DFT results

- Nb2V4O9 [P3c1]: r2SCAN, by a search for non-collinear orders net magnetisation with non-collinear spins allowed 0.00 μB per formula unit
- CaBi2Se4 [R-3m], at 600 K: r2SCAN+rVV10 upper cut-off frequency enclosing 50% of the integrated spectral thermal conductivity κ(ω) 35 1/cm, upper cut-off frequency enclosing 90% of the integrated spectral thermal conductivity κ(ω) 93 1/cm
- NiSi2 (nickel disilicide) [Fm-3m], -1% biaxial strain in the (001) plane: GGA-PBEsol average volume per atom 13 Å³/atom [measured: unstrained NiSi2 (Fm-3m): volume = 13.17 Å³/atom (diffraction)]
- Ag2TiI6O18 [R-3], at 300 K: r²SCAN lattice component of thermal conductivity (κ_l) 1.1 W/m-K, isotopically pure lattice thermal conductivity 1.1 W/m-K, phonon thermal conductivity κ_ph in grains of size 100 nm 1.0 W/m-K, lattice component of thermal diffusivity 0.49 mm²/s, constant-volume volumetric heat capacity ρc_v 2.25 MJ/(m³ K), heat-capacity-weighted anharmonic linewidth (% of frequency) 5.9
- HfMn3Pt12 [P4/mmm]: r2SCAN+rVV10 density of electronic states g(E) within roughly 0.4 eV on either side of the Fermi level 0.638 states/eV per atom, DOS spin polarization near E_F 17.62 %, maximum spin magnetic moment on a single atom 4.180 μ_B
- Ho3PON4 [I4/mcm]: r²SCAN average volume per atom 12 Å³/atom
- GaAlP2 [I-42d], temperature: 300: Boltzmann equation in the hybrid HSE06 average lattice thermal conductivity at 300 K from the Boltzmann transport equation (HSE06) 46.03 W/m-K, κ_L along the lowest-κ_L direction (HSE06, 300 K) 45.6 W/m-K, anisotropy factor κ_lat(max)/κ_lat(min) at T = 300 K from the BTE with the HSE06 hybrid functional 1.03, mean ratio of phonon linewidth to phonon frequency at 300 K from the Boltzmann equation with HSE06 force constants 0.47 %, relative coherence contribution to the lattice thermal conductivity at 300 K (BTE, HSE06) 0.51 %
- Pd5Au2Cu [Pbam], neutral V_Pd (site 3 of 3), 32-atom cell, from the pure elements: r2SCAN+SOC (remark: doubtful: it includes the strain energy of another functional's geometry) ΔE_f 1.2 eV
- SrCo2SbN [Cmcm]: r²SCAN mean atoms-in-molecules (AIM) charge on Sr 1.43 e, mean atoms-in-molecules (AIM) charge on Co 0.23 e, mean atoms-in-molecules (AIM) charge on Sb -0.55 e, mean atoms-in-molecules (AIM) charge on N -1.34 e
- La2Rh2Sn [C2/c]: r²SCAN orbital-resolved DOS at E_F for La 5d (eV⁻¹ per La atom) 0.67, orbital-resolved DOS at E_F for La 4f (eV⁻¹ per La atom) 0.078, orbital-resolved DOS at E_F for Rh 4d (eV⁻¹ per Rh atom) 0.50, orbital-resolved DOS at E_F for Sn 5s (eV⁻¹ per Sn atom) 0.036, orbital-resolved DOS at E_F for Sn 5p (eV⁻¹ per Sn atom) 0.50
- VMnIrGa [I-4m2]: r²SCAN density of states at the Fermi level 0.55 per eV per atom
- orthorhombic zirconium(IV) nitride: HSE06, on the structure from r2SCAN+rVV10 electronic contribution to the relative permittivity at the HSE06 level 8.73
- SrSnO3 (strontium stannate) [Imma], Ba_Sr, 25% Ba: DD-RSH-CAM calculated largest energy gap near the Fermi level 4.396 eV, calculated HOMO-LUMO energy gap ΔE_HL 4.396 eV [measured: SrSnO3 (Pnma): optical gap = 3.88 eV (298 K, direct allowed, undoped sample, UV-visible absorption)]
- Cu5Mn2O10 [P-1]: r²SCAN Néel temperature 209 K, mean-field transition temperature T_MF 346 K, paramagnetic Curie temperature θ_p -263 K
- C12H14Cl2O5S [P-1]: r2SCAN+rVV10 formation energy relative to the convex hull 225 meV per atom, atomisation energy per atom 4.64 eV/atom, ρ 1.63 g/cm³
- La3CuGeS7 [P63], Cl substituting for S (site 2 of 3), 1 in 14: HSE06 calculated largest energy gap near the Fermi level 2.287 eV, calculated HOMO-LUMO energy gap ΔE_HL 0.000 eV [measured: undoped La3CuGeS7 (hexagonal, P63): band gap = 2.57 eV (approximate value)]
- NbTi2Si3C6 [P3m1], neutral Nb vacancy, 48-atom cell, from the pure elements: AM05 (remark: doubtful: it includes the strain energy of another functional's geometry) ΔE_f 4.2 eV
- Ti2Sn3S5Se5 [Cm]: PBE0 calculated direct band gap 1.891 eV
- Na3CaEu2BiSb2 [Amm2]: r2SCAN+rVV10 magnetic moment per atom 0.0 Bohr magnetons per atom
- TaNb5Sn2 [P-4m2]: r²SCAN density of states at the Fermi level with spin-orbit coupling 1.16 per eV per atom
- BaLa2Mn2O7 [I4/mmm]: r2SCAN+U interband contribution to ε_2 at 0.5 eV 3.3, interband contribution to ε_2 at 0.75 eV 4.2, interband contribution to ε_2 at 1 eV 2.4, interband contribution to ε_2 at 1.25 eV 6.4, interband contribution to ε_2 at 1.5 eV 5.7, interband contribution to ε_2 at 2 eV 1.9
- C11H10N4O [Aea2]: r2SCAN+rVV10 shifted to the HSE06 gap refractive index n_a at 589 nm 1.70, refractive index along the b axis at 589 nm 2.08, index of refraction for c-polarized light (589 nm) 1.96
- Y3Sc2Ga2N7 [R-3m]: PBE0 calculated direct band gap 2.712 eV
- AlPoBr [P21/c], at 300 K: r2SCAN+rVV10 lattice component of thermal conductivity (κ_l) 1.0 W/m-K, isotopically pure lattice thermal conductivity 1.0 W/m-K, phonon thermal conductivity κ_ph in grains of size 100 nm 0.83 W/m-K, lattice component of thermal diffusivity 0.90 mm²/s, constant-volume volumetric heat capacity ρc_v 1.15 MJ/(m³ K), heat-capacity-weighted anharmonic linewidth (% of frequency) 1.9